Crystal  Symmetry  System  Theory  Remark  Result  lab value
SrSnS3  Pnma, #62  -  r2SCAN+rVV10  -  average electron effective mass 0.65 mₑ  -
K2Fe5O10  R3, #146  -  r2SCAN+U  -  maximum local moment m_max 3.77 μ_B; magnetization 0.00 T; magnitude of the spin polarization at the Fermi level 0.0 %; magnetic energy difference ΔE = E_other − EFM (lowest-energy other order) -103 meV per magnetic atom  -
CsSnI2Cl  Pmc21, #26  -  r2SCAN+rVV10  -  electron density-of-states effective mass 0.47 mₑ; minimum directional electron effective mass 0.06 mₑ; maximum directional electron effective mass 1.52 mₑ; vertical energy gap from the conduction band edge to the next band up 0.52 eV; hole DOS mass 0.16 mₑ; hole effective mass in the lightest direction 0.08 mₑ  -
LuCo4Cd  F-43m, #216  -  DFT (r2SCAN)  -  density 10.20 g/cm3; energy above the convex hull of competing phases 57 meV/atom; E_coh per atom 4.14 eV atom⁻¹; DOS at EF 0.97 per eV per atom  -
CrNiAs  F-43m, #216  -  DFT (r2SCAN)  -  density 7.02 g/cm3; energy above the convex hull of competing phases 157 meV/atom; E_coh per atom 3.85 eV atom⁻¹; DOS at EF 0.67 per eV per atom  -
MnO(OH)·2H2O  P21, #4  -  r2SCAN+rVV10  -  average volume per atom 7.2 Å³ per atom  -
Li2Sc2Zr2Pt5  I4/mmm, #139  -  a learned potential, on a structure that the potential relaxed and DFT didn't  -  volume after relaxation with a machine-learning interatomic potential instead of DFT 16.88 Å³ per atom; MLFF formation energy E_form of the MLFF-optimised structure without DFT re-optimisation -0.948 eV atom⁻¹; machine-learned force field energy above the hull of competing phases (MLFF-optimised geometry, not optimised by DFT) 41 meV/atom  -
GaAs  -  uniaxial strain ε = +1.2% along [110]  DFT (LDA)  without LO-TO splitting  highest Γ-point phonon frequency 272 cm-1  unstrained GaAs (F-43m): highest zone-centre phonon 269.1 cm⁻¹ (polycrystal, 295 K, micro-Raman)
PtPdNi2  C2/m, #12  uniaxial strain ε = -1% along [100]  BLYP  -  density of states within about 0.2 eV of the Fermi energy 1.542 states/eV per atom; mean carrier speed at the Fermi energy 2.386 10⁵ m/s; electron spin polarization in an energy window around EF -74.84 %; max. atomic spin moment ms 0.822 μ_B; ΔE vs. the undeformed cell 0.811 meV/atom; uniaxial stress σ (positive in tension) -2.007 GPa  -
Sn3SiO8  Immm, #71  -  rigid-ion Morse (force field)  -  average volume per atom 11.1 Å³ per atom  -
WSiC2  R3m, #160  -  DFT (PBEsol)  -  density of states within about 0.2 eV of the Fermi energy 0.395 states/eV per atom; mean carrier speed at the Fermi energy 3.445 10⁵ m/s; shear modulus (VRH average) 114.8 GPa; VRH-averaged elastic modulus E 295.9 GPa; elastic stiffness c11 429.6 GPa; elastic stiffness c12 139.5 GPa  -
FeCoAs  Pnma, #62  -  DFT (PBE)  -  maximum local moment m_max 1.98 μ_B; magnetization 0.67 T; magnitude of the spin polarization at the Fermi level 42 %; magnetic energy difference ΔE = E_other − EFM (lowest-energy other order) 65.6 meV per magnetic atom  -